GeB2F8 (C2/m, no. 12) by r²SCAN+rVV10 => calculated least direct gap slope with log volume -2.80 eV, hydrostatic bulk modulus 31.7 GPa
MgV2O6 (magnesium metavanadate) (Amm2, no. 38) by r2SCAN meta-GGA => calculated least direct gap slope with log volume -0.60 eV, hydrostatic bulk modulus 63.4 GPa
In2O3 (indium sesquioxide) (Pnma, no. 62) by r2SCAN meta-GGA => calculated least direct gap slope with log volume -5.43 eV, hydrostatic bulk modulus 87.1 GPa; vs measured: In2O3 (Ia-3): bulk modulus = 184 GPa (powder, synchrotron XRD in diamond anvil cell at room temperature)
Co9Ba2O14 (R-3, no. 148) by r²SCAN+U => calculated least direct gap slope with log volume -0.08 eV, log moment slope with log volume 1.81, hydrostatic bulk modulus 157 GPa